DFT results

formula	space group	case	functional	result	lab value
ZnNi2O4	I41/a	-	r²SCAN+U	average phonon frequency ⟨ω⟩ 383 cm^-1; Debye temperature from the mean phonon frequency 735 K; widest phononic band gap 0 cm^-1; zero-point energy (ZPE) 71.3 meV atom⁻¹; constant-volume specific heat (Cv, 298 K) 0.526 kJ/(kg K)	-
Ca₄GeP₄	P4₂/nmc	-	r2SCAN meta-GGA	K/G 1.70; longitudinal sound velocity 6.09 km s⁻¹; transverse acoustic velocity 3.49 km s⁻¹; average sound speed v_avg 3.88 km s⁻¹; ΘD 402 K; minimum phonon thermal conductivity 0.88 W m-1 K-1	-
TiTaWRu	P4mm	-	N12-SX	calculated band-gap energy 0.0 eV	-
Sr₂SnBiN	P4/mmm	-	r²SCAN+rVV10	plasma energy ħω_p 3.65 eV; root mean square (RMS) electron velocity on the Fermi surface 7.41 ×10⁵ m/s; ρλ 28.4 ×10⁻¹⁶ Ω m²; ωp,min 3.56 eV; maximum plasma frequency 3.81 eV; product of bulk resistivity and mean free path (ρ0λ) along the optimal axis 28.1 ×10⁻¹⁶ Ω m²	-
TiNb₂Ga	P4₂/mmc	-	r2SCAN meta-GGA	V/N 17 A^3/atom	-
ordered Cs₀.₅Na₀.₅H₂N	Pm	-	PET-OMAD-S (machine-learned potential)	frequency of the lowest Γ-point optical mode (negative values denote imaginary frequencies) -348.8 cm^-1	-
Zn₃Sn₂O₇	Cmc2₁	-	r2SCAN meta-GGA	conduction-band effective mass along a 0.21 m₀; me*[001] 0.22 m₀; effective electron mass in the b direction 0.23 m₀	-
C₂H₅LiS	P2₁/c	-	r²SCAN+rVV10 shifted to the HSE06 gap	direct optical absorption onset E_onset at 1 μm⁻¹ 4.77 eV; calculated blueshift of the absorption onset from the bandgap 0.29 eV; direct optical absorption onset E_onset at 10 μm⁻¹ 5.54 eV; α_direct at λ = 589 nm 0.00 per μm; photovoltaic efficiency limit of a 0.5 μm film from direct optical transitions 0.0 %	-
Na7In3Se8	P-1	-	r²SCAN+rVV10	V/N 26 A^3/atom	volume = 26.41 Å³/atom (diffraction)
Sc3AsTe2	C2/m	-	r2SCAN meta-GGA	calculated band gap in the presence of spin-orbit coupling 0.00 eV	-
GdScSi	I4/mmm	-	r2SCAN meta-GGA	NN Sc–Si separation 2.87 angstrom; NN Gd–Si separation 3.08 angstrom	-
BiNiO3	P-1	at 600 K	r²SCAN+U	median phonon mean free path for heat conduction 18 nm; median vg of heat-carrying phonons 2.5 km s⁻¹; median τ of heat-carrying phonons 5.7 ps	-